With r²SCAN, we obtain for CaRhTe₃ (P2₁/c) a volume per atom of 28.6 Å^3/atom.
Calculations on Cs₂NpS₆Y₂ (C2/m) with r2SCAN+rVV10 yield a largest spin magnetic moment in an atom-centered sphere of 2.94 μB.
Calculations on Be2Ge2As3P (C2) with r²SCAN yield a refractive index n for polarisation along θ = 27° from z, φ = 0° from x of 3.246, a refractive index n_b (E ∥ b) of 3.281 and a refractive index n for polarisation along θ = 63° from z, φ = 180° from x of 3.307.
Calculations on Ir₂La₂Mg (P4/mbm) with r²SCAN yield a real part ε_1 of the complex permittivity for 633 nm light of 0.47 and an Im(ε) at 633 nm of 28.
Calculations on cubic spinel Ge₃N₄ with r²SCAN yield a frequency of the lowest Γ-point optical mode (negative values denote imaginary frequencies) of 155.2 cm-1, a ⟨ε_∞⟩ of 6.312, a n_∞ (orientational average) of 2.512 and an extraordinary minus ordinary refractive index of 0.000. Measurements on Ge3N4 (Fd-3m) find a refractive index of 2.4 (Brillouin scattering combined with laser ultrasonics).
Calculations on Pd2SnBi2 (P-3m1) with r2SCAN+rVV10 yield a crystal density of 10.19 g cm⁻³, an E_compound − E_competing phases of 116 meV atom⁻¹, a cohesive energy per atom of 3.72 eV atom⁻¹ and a total DOS at the Fermi energy of 0.34 per eV per atom.
With r2SCAN+rVV10, we obtain for La6Co2Ir (P-31m) an E_form of -0.13 eV atom⁻¹.
With r²SCAN, we obtain for EuF₈Sb (P2₁/m) an energy offset ΔE to the next same-spin valence band of 0.00 eV and a splitting between the highest spin-up and highest spin-down valence states of 0.98 eV.
Calculations on Ag₂SnZn (Cmmm) with PBEsol yield a volume per atom of 18.2 Å^3/atom.
With M06-SX, we obtain for Si-site Te (Te_Si) in orthorhombic S₂Si (1 out of 16) a theoretical largest energy gap near the Fermi level of 3.635 eV and a theoretical energy gap between occupied and unoccupied states of 3.635 eV.
Calculations on C₂₂H₄₀N₄ (P1̄) with r2SCAN+rVV10 yield an energy separation between the two highest valence bands of 0.27 eV.
With r²SCAN, we obtain for Ag₃In₂La₄ (C2/m) a stiffness matrix element C44 of 22.0 GPa, a stiffness matrix element C55 of 9.4 GPa, a stiffness matrix element C66 of 19.4 GPa, a stiffness matrix element C15 of -1.7 GPa, a stiffness matrix element C25 of -5.7 GPa and a stiffness matrix element C35 of -5.0 GPa.